ordered inverse spinel MgGa2O4 [#91], N at the O position (N_O), site 8d at 0.26 0.49 0.99, in the growth that favours it most
functional: r2SCAN with HSE06 band edges
formation energy E_f of the defect with charge +1 for a Fermi level at the top of the valence band: 1.25 eV
formation energy E_f of the defect with charge 0 for a Fermi level at the top of the valence band: 2.54 eV
formation energy E_f of the defect with charge -1 for a Fermi level at the top of the valence band: 5.11 eV

cerium manganese selenide Ce2MnSe4 [#4]
functional: HSE
calculated E_g^dir: 2.35 eV

cesium fluoride CsF3 [#166]
functional: r²SCAN
energy above the convex hull: 0.0 meV per atom
cohesion energy: 2.41 eV atom⁻¹
density ρ: 4.09 g/cc

Y3Ni6Ge2 [Im-3m]
functional: r²SCAN
unscreened Drude ħω_p: 1.49 eV
lowest-energy plasmon: 15.03 eV
plasmonic FOM (−Re ε/Im ε) at 633 nm: 0.37
α_s (opaque sample): 40 %
T_lum (film thickness 10 nm): 25 %
average imaginary part of the interband relative permittivity (800–2500 nm): 41

YCu2O4 [I41/a]
functional: r²SCAN
bulk modulus B: 175 GPa

intermetallic Sr3Mg2In3 [#63]
functional: r²SCAN
free-carrier plasma frequency: 2.91 eV
rms band velocity at the Fermi level: 3.88 ×10⁵ m/s
resistivity–mean free path product (ρλ): 24.4 ×10⁻¹⁶ Ω m²
ω_p,min: 2.44 eV
maximum Drude plasma frequency: 3.49 eV
ρ × λ (best axis): 16.7 ×10⁻¹⁶ Ω m²

zinc oxide ZnO [#186], Co hopping between interstitial positions, wurtzite, q=+2, unpaired electrons: 3
functional: r²SCAN
ΔE_m for migration in the (0 0 1) plane: 0.56 eV
3D migration energy E_m (upper bound): 0.71 eV

löllingite (FeAs2)
functional: r²SCAN
vibrational contribution to the free energy at 50 K: 42 meV per atom
vibrational contribution to the free energy at 100 K: 41 meV per atom
vibrational contribution to the free energy at 200 K: 29 meV per atom
vibrational contribution to the free energy at 298 K: 8 meV per atom
vibrational contribution to the free energy at 600 K: -100 meV per atom
vibrational contribution to the free energy at 1000 K: -300 meV per atom

calcium copper vanadium oxide CaCu2V2O8 [#14]
functional: r2SCAN+U
calculated E_g^dir: 2.00 eV

zirconium niobium nitride ZrNbN2 [#51]
functional: r2SCAN+D3(BJ)
average volume per atom: 11.2 Å^3/atom

palladium bismuth telluride Pd2BiTe [#187]
functional: r²SCAN
θ_D from the mean sound velocity: 190.8 K

intermetallic La2ZnAl7 [#115]
functional: r²SCAN
average volume per atom: 20.9 Å^3/atom

RbSr2NbO5 [Immm]
functional: r²SCAN
formation energy: -2.91 eV atom⁻¹

intermetallic RuPt3 [#129], at 10 GPa
functional: PBEsol+DMFT
largest local d moment surviving at long times in the paramagnet: 0.133 μ_B
max. instantaneous d moment: 1.595 μ_B
effective mass enhancement: 1.046

lanthanum platinum phosphide LaPtP [#187]
functional: TPSS
average volume per atom: 21.1 Å^3/atom

strontium tin iodide Sr2SnI6 [#12], -1.5% biaxial strain in the (001) plane
functional: DFT-LDA
remark: without LO-TO splitting
highest optical phonon frequency at Γ: 156 1/cm

Ac(OH)2Br [P21/m]
functional: r²SCAN
calculated electronic band gap: 5.17 eV

Ce2Pd2In [P4/mbm]
functional: r²SCAN
average volume per atom: 23.6 Å^3/atom

SbF3 [#19]
functional: r²SCAN
average volume per atom: 16.2 Å^3/atom
expt.: SbF3 (Ama2): volume = 16.76 Å³/atom (diffraction)

C26H16N2S2 [P-1]
functional: r2SCAN+rVV10
S quadrupolar coupling constant C_Q (absolute value): 28.6 MHz
highest nuclear quadrupole resonance frequency of sulfur: 15.4 MHz

calcium rhodium fluoride CaRhF6 [#148]
functional: r²SCAN
root-mean-square displacement of Ca along one axis at 0 K: 0.055 angstrom
root-mean-square displacement of Rh along one axis at 0 K: 0.039 angstrom
root-mean-square displacement of F along one axis at 0 K: 0.072 angstrom

C15H12AgN3O3S [#2]
functional: HSE
calculated E_g^dir: 3.41 eV
calculated SOC-corrected band gap: 3.36 eV

W3Ru4Ti [I4/mmm], on the lattice of Nb3Ru4Ti
functional: r2SCAN+rVV10+SOC
DOS within ~0.2 eV of E_F: 0.716 states/eV per atom

Ba2Ge2Si [#12]
functional: r²SCAN
DOS(E_F): 0.33 per eV per atom